Simulation summary

Formula, Space group, Method, Remark, Bulk modulus [GPa], measured
orthorhombic NiFe3Ir3, "Cmcm, no. 63", DFT-PBEsol, not the ground state, 238, -
cubic AgAt, "F-43m, no. 216", r²SCAN+rVV10, -, 30, -
trigonal TiAs2O6Br2, "P-3, no. 147", rVV10, -, 48, -
PdZrF6, R-3, r²SCAN+rVV10, -, 26, -
SmMoO4Br, P-1, DFT-r2SCAN, -, 57, -
orthorhombic Cd3Sr2, "Cmcm, no. 63", DFT-r2SCAN, -, 28, -
monoclinic ordered Mg0.5Cd0.25Zn0.25Te, "Cm, no. 8", PET-MAD-S 1.6 (machine-learned potential), -, 38, -
hexagonal Re2N, "P63/mmc, no. 194", DFT-PBEsol, -, 425, "bulk modulus = 401 GPa (powder, experimental bulk modulus from cited work)"
Rb2HSeI, P21/m, DFT-PBEsol, -, 11, -
rhombohedral HoTlTe2, "R-3m, no. 166", r²SCAN+rVV10, -, 37, -
C10H12O3, P21, r²SCAN+rVV10, -, 16, -
CaYZn2, Fm-3m, DFT-r2SCAN, -, 52, -
orthorhombic Zn3AgSc2, "Pmm2, no. 25", DFT-r2SCAN, -, 86, -
Ba2SrIn4O9, R32, DFT-PBEsol, -, 116, -
inverse Heusler NiFe2Si, -, DFT-r2SCAN, -, 211, -
Fe3Pt7, C2/m, DFT-r2SCAN, -, 234, -
trigonal AlAgCo2, "P3m1, no. 156", SevenNet-l3i5 (machine-learned potential), -, 179, -
K4Au4SnSi, C2, PET-MAD-S 1.6 (machine-learned potential), -, 29, -
orthorhombic AuPdMg3, "Cmcm, no. 63", DFT-r2SCAN, -, 76, -
BaAu2GaGe, P4/nmm, DFT-r2SCAN, -, 73, -
tetragonal Al4Rh3Ru, "P4/mmm, no. 123", MACE-MPA-0 (machine-learned potential), -, 203, -
triclinic C5H9NO6S, "P-1, no. 2", r²SCAN+rVV10, -, 17, -
NiCo2Mn3(PO4)6, P1, r²SCAN+U, -, 129, -
orthorhombic Sc2Cu2Ba4O9, "Fmmm, no. 69", r²SCAN+U, -, 102, -
tetragonal ZrOTe, "P4/nmm, no. 129", DFT-r2SCAN, -, 43, -
monoclinic In2Sr3Si4, "C2/m, no. 12", DFT-r2SCAN, -, 49, -
rhombohedral WZr4C5, "R-3m, no. 166", DFT-r2SCAN, -, 258, -
cubic AlRhNiMg, "F-43m, no. 216", DFT-r2SCAN, -, 154, -
WGa3, Pmm2, MACE-MPA-0 (machine-learned potential), -, 148, -
La6Ge3S14, P3, DFT-r2SCAN, -, 64, -
monoclinic Sr5Ba2, "C2/m, no. 12", DFT-r2SCAN, -, 10, -
hexagonal FeTi2N, "P63/mmc, no. 194", DFT-r2SCAN, doubtful, 137, -